HSE06 gives a randomly mixed alloy of ScNb$_{x}$Ta$_{1-x}$O$_{4}$ (x = 0.25) in #13 a calculated band-gap energy of 5.42 eV.
HSE06 predicts that RbSnIO$_{6}$ in #182 has a calculated band-gap energy of 4.18 eV.
LDA (VWN) predicts that the gallium sulfide GaS in #166 (ε = -3% along [11$\bar{2}$0], all other strain components zero) has a calculated band-gap energy of 1.50 eV. Measurements on GaS (3-layer polytype, R-3m) find a band gap of 2.55 eV (film, room-temperature photoluminescence).
HSE06 gives the indium rhodium telluride InRh$_{3}$Te$_{5}$ in #10 a calculated band-gap energy of 0.00 eV.
HSE06 predicts that Ag26W7O34 in C2 has a calculated band-gap energy of 2.61 eV.
DD-RSH-CAM gives LiAuF4 in I4/mcm a calculated band-gap energy of 7.67 eV.
HSE06 predicts that Sr3PbSn2O9 in P-3m1 has a calculated band-gap energy of 1.99 eV.
HSE06 gives In$_{2}$AlPAs$_{2}$ in #8 a calculated band-gap energy of 1.28 eV.
DD-r²SCANH gives AtBr$_{3}$ in #36 a calculated band-gap energy of 1.50 eV.
TASK predicts that ZnCd$_{2}$Al$_{3}$Bi$_{3}$Te$_{3}$ in #8 has a calculated band-gap energy of 1.24 eV.
HSE06 predicts that a randomly mixed alloy of Zr$_{x}$Mn$_{1-x}$O$_{2}$ (x = 0.938) in #14 has a calculated band-gap energy of 3.22 eV.
HSE06 predicts that the zirconium iridium arsenide ZrIrAs in #129 has a calculated band-gap energy of 0.00 eV.
HSE06 predicts that Al2Se3 in Cc has a calculated band-gap energy of 2.90 eV. Experiment gives it a band gap of 3.1 eV.
LDA predicts that AlP in P42/mnm has a calculated band-gap energy of 1.60 eV. As measured, AlP (adamantine, F-43m) has a band gap of 2.41 eV (300 K).
HSE06+D3(BJ) gives the silver gold sulfide AgAuS in #11 (under biaxial strain of +2% in the (100) plane) a calculated band-gap energy of 0.47 eV.
PBEsol gives a slab cut parallel to the (110) plane of intermetallic Y$_{4}$PtIn$_{3}$ (≈10-Å-thick layer, indices in the ordered crystal's lattice basis) a calculated band-gap energy of 0.00 eV.
AM05 predicts that intermetallic Zr$_{4}$PdAg$_{3}$ in #123 has a calculated band-gap energy of 0.00 eV.
HSE06 gives LaRhGe$_{2}$Si in #107 a calculated band-gap energy of 0.00 eV.
HSE06 gives cubic Sr$_{2}$NiIrO$_{6}$ a calculated band-gap energy of 1.81 eV.
HSE06 predicts that the cesium silver mercury fluoride Cs$_{2}$AgHgF$_{6}$ in #139 has a calculated band-gap energy of 2.24 eV.
PBEsol gives the zirconium gallium boride Zr$_{2}$GaB in #166 a calculated band-gap energy of 0.00 eV.
HSE06 gives gamma-GeSe in #186 a calculated band-gap energy of 0.22 eV. Measurements on GeSe (P63mc) find an optical gap of 0.5 eV (nanostructure, doped, 295 K, synchrotron FTIR absorbance).
HSE06 gives C13H13N5O6 in P-1 a calculated band-gap energy of 3.07 eV.
BEEF-vdW predicts that intermetallic HfTi$_{2}$V$_{6}$Mn$_{3}$ in #71 (under biaxial strain of -2.4% in the (001) plane) has a calculated band-gap energy of 0.00 eV.